Simulation summary

Formula  Space group  System  Theory  Remark  Result  experiment
rhombohedral Cr2CuSe3Cl  R-3m, rhombohedral  -  r2SCAN meta-GGA  -  density 5.05 g cm⁻³; ΔE vs. competing phases 56 meV atom⁻¹; cohesive energy per atom 3.62 eV/atom  -
cubic Cd2MgY  Fm-3m, cubic  -  DFT (PBEsol)  -  300 K nanowire resistivity for a square cross section 8 nm on a side 23.7 micro-ohm cm  -
Cd2HgZnTe4  I-4  Ga substituting for Hg, 1 in 4  DFT (PBE)  -  cell length a 6.525 Å; c-axis lattice parameter 12.99 Å; mean dopant-site bond length (CN = 4) 2.817 Å; lattice volume change on a per-atom basis -0.007 %  -
tetragonal LiRbSe  P4/nmm, tetragonal  cell parameters taken from RbLiS  DFT-LDA  -  hole effective mass (harmonic mean over directions) 0.736 m_0  -
tetragonal HgTl2GeTe4  I-42m, tetragonal  -  r²SCAN+rVV10  -  bulk modulus K 28 GPa  -
NaCu3O4  Pm-3n  -  r2SCAN meta-GGA  -  density 5.84 g cm⁻³; ΔE vs. competing phases 32 meV atom⁻¹; cohesive energy per atom 3.94 eV/atom; DOS at EF 0.29 per eV per atom  -
monoclinic calcium chlorite (Ca(ClO2)2)  C2/m, monoclinic  -  r²SCAN+rVV10  -  minimum optical vibrational frequency 53 1/cm; top of the phonon spectrum at Γ with the LO–TO correction applied 893 1/cm; total hyperbolic bandwidth 284 1/cm; lowest polar transverse optical phonon frequency ωTO 131 1/cm  -
tetragonal Zr5Te2  I4/mmm, tetragonal  -  r²SCAN+D4  -  net magnetic moment μ 0.00 μB per atom  -
orthorhombic Cd2HgCs3P3  Pmmn, orthorhombic  -  r²SCAN+rVV10  -  net magnetic moment μ 0.00 μB per atom  -
CsTaO3  R-3  -  r2SCAN meta-GGA  -  density 6.63 g cm⁻³; cohesive energy per atom 6.25 eV/atom  -
rhombohedral GaAgTl2F6  R-3, rhombohedral  -  r²SCAN+rVV10  -  volume per atom 15.5 Å³/atom  -
RbPb2Cl5  I4/mcm  -  r²SCAN+rVV10  -  density 5.06 g cm⁻³; ΔE vs. competing phases 6 meV atom⁻¹; cohesive energy per atom 3.39 eV/atom  RbPb2Cl5 (monoclinic, P21/c): density 5.041 g/cm³
orthorhombic AlNa3P2  Ibam, orthorhombic  -  r2SCAN meta-GGA  -  volume per atom 22.3 Å³/atom  volume 22.63 Å³/atom (diffraction)
orthorhombic titanium(IV) oxide (TiO2)  Pnnm, orthorhombic  -  r2SCAN meta-GGA  -  calculated smallest valence-to-conduction band separation at the same k-point 2.68 eV  TiO2 (anatase, I41/amd): smallest direct gap 3.5 eV
monoclinic GaSbO3  Pc, monoclinic  -  DD-r²SCANH with spin-orbit coupling  -  calculated band gap Eg 4.20 eV  -
tetragonal PdNiS2  P4_2/m, tetragonal  -  DFT (PBE)  -  net magnetic moment μ 0.00 μB per atom  -
tetragonal ZnSr2N2  I4/mmm, tetragonal  cell parameters taken from Ca2ZnN2  DFT (PBEsol)  -  calculated lowest direct band-gap energy E_dir 0.722 eV  -
ZnO  F-43m  +3% biaxial strain in the (111) plane  DFT (PBEsol)  -  cell length a 4.612 Å; density 5.520 g cm⁻³; ⟨dNN⟩ 1.988 Å; distance from oxygen to the closest atom in its first coordination shell 1.988 Å; distance from oxygen to the furthest atom in its first coordination sphere 2.002 Å; ε⊥ (normal to the (111) plane) -2.562 %  unstrained ZnO (hexagonal (6mm), P63mc): density 5.68 g/cm³ (single crystal); unstrained ZnO (zinc-blende, F-43m): a = 4.47 Å
rhombohedral KO3Br  R3m, rhombohedral  +3.6% (0001) biaxial strain  DFT (PBEsol)  -  average electron effective mass 0.70 m_0  -
B1 lithium fluoride  -  +1% strain applied along the [001] axis  r2SCAN meta-GGA  -  volume per atom 8.0 Å³/atom  unstrained LiF (Fm-3m): volume 8.17 Å³/atom (diffraction)
Nb2CuBe3  R-3m  -  r2SCAN meta-GGA  the magnetic order is undecided  largest local moment 0.29 μ_B; volume magnetization μ0M 0.00 T; modulus of the electron spin polarization P(EF) 0.0 %; energy gain of the FM state over the most stable alternative spin configuration -3 meV per magnetic atom  -
rhombohedral cesium tribromogermanate  -  -  vdW-DF-cx  -  volume per atom 34.2 Å³/atom  -
trigonal mercury(II) telluride (HgTe)  P3_221, trigonal  -  DFT-LDA  -  calculated band gap Eg 0.39 eV  HgTe (zincblende, F-43m): band gap 0.0 eV (298 K, zero-gap, direct)
orthorhombic ordered Si0.5Ge0.5  Pmma, orthorhombic  -1.5% (001) biaxial strain  HSE06 hybrid DFT  -  calculated lowest direct band-gap energy E_dir 1.238 eV  -
diaspore (aluminium oxide hydroxide)  Pnma, orthorhombic  -  r2SCAN meta-GGA  -  density 3.38 g cm⁻³; ΔE vs. competing phases -22 meV atom⁻¹; cohesive energy per atom 5.40 eV/atom  density 3.377 g/cm³ (diaspore, X-ray)
Cd2TeSe  Cm  -  DFT (PBEsol)  doubtful  direction-averaged CLTE at 300 K 3.419 10⁻⁶/K  -
tetragonal Nb2ZrCN2  I4/mmm, tetragonal  -  PET-MAD-S 1.6 (machine-learned potential)  -  elastic modulus C44 99.89 GPa; ν (Hill average) 0.273; longitudinal sound velocity vl (polycrystalline) 7.333 km s⁻¹; polycrystalline transverse sound velocity 4.098 km s⁻¹; Debye temperature from elastic wave velocities 601.9 K  -
K3Y(BO3)2  Pnnm  -  a learned potential, at 300 K with vibrations, on a structure that the potential relaxed and DFT didn't  -  V(300 K) from an ML potential including phonons 14.65 Å³/atom  -
trigonal GaYN2  P3m1, trigonal  -0.75% (11-20) biaxial strain  DFT (PBEsol)  doubtful  hole effective mass (harmonic mean over directions) 1.786 m_0  -
trigonal AgW2  P-3m1, trigonal  -  r2SCAN meta-GGA  -  N(E) within ~0.2 eV of EF 0.686 states/eV per atom; mean Fermi speed 4.544 10⁵ m/s; free-carrier plasma energy averaged over all directions 5.843 eV; unscreened plasma energy in the basal plane 5.653 eV; c-axis Drude plasma frequency 6.206 eV; (ρλ)_avg over directions 8.756 10⁻¹⁶ Ω m²  -
Rb10Li4Fe5O20  Cmc21  -  r²SCAN+U  the magnetic order is undecided  volume magnetization μ0M 0.18 T; energy gain of the FM state over the most stable alternative spin configuration 0.0 meV per magnetic atom  -
rock-salt NaF  Fm-3m  -  DFT (PBE)  -  average electron effective mass 0.56 m_0  -